First-principles data

Calculations on Nb₄CoNi (#124) with r²SCAN yield an average Bader charge of Nb of 0.59 e, an average Bader charge of Co of -1.20 e and an average Bader charge of Ni of -1.16 e.
Calculations on monoclinic HfO₂ with r²SCAN yield a lowest zone-centre optic mode frequency (negative when imaginary) of 113.1 cm⁻¹, a one-third of the trace of the high-frequency dielectric tensor of 4.541 and a n∞ (orientational average) of 2.131. In the lab, HfO2 (monoclinic, P21/c) shows a refractive index of 2.01 (film, at 550 nm, spectroscopic ellipsometry). In the lab, HfO2 (phase not stated) shows an electronic permittivity of 4 (refractive index squared).
With r²SCAN, we obtain for BaSrCu2Se2F2 (P4mm) (remark: signs depend on the cell's orientation) a piezoelectric constant e15 of -0.05 C/m2, a piezoelectric constant e31 of -0.16 C/m2 and a piezoelectric constant e33 of -0.01 C/m2.
Calculations on Hf2PdZn (Fm-3m) with GGA-PBEsol yield a lowest zone-centre optic mode frequency (negative when imaginary) of 79.36 cm⁻¹.
With r²SCAN, we obtain for AlSiSe (#166) a crystallographic density Dx of 3.07 g/cm^3, a decomposition energy ΔEd (compound minus competing phases) of -25 meV per atom and a cohesive energy (E_coh) of 4.18 eV atom⁻¹.
With G0W0@r2SCAN, we obtain for scheelite-type BaMoO₄ (#88) (on the r2SCAN structure) a calculated band gap of 6.6 eV. When BaMoO4 (I41/a) is measured, the optical gap is 4.47 eV (scheelite, powder, ball-milled 30 min at 850 rpm, crystallite size 27 nm, UV-Vis absorption).
Calculations on SrLaPt (#59) with r2SCAN+rVV10 yield a ρλ product along the least favorable axis of 31.2 ×10⁻¹⁶ Ω m².
With HSE, we obtain for V(C₄O₄)F·2H₂O (#14) a size of the largest magnetic moment inside any vanadium atomic sphere of 1.51 μB.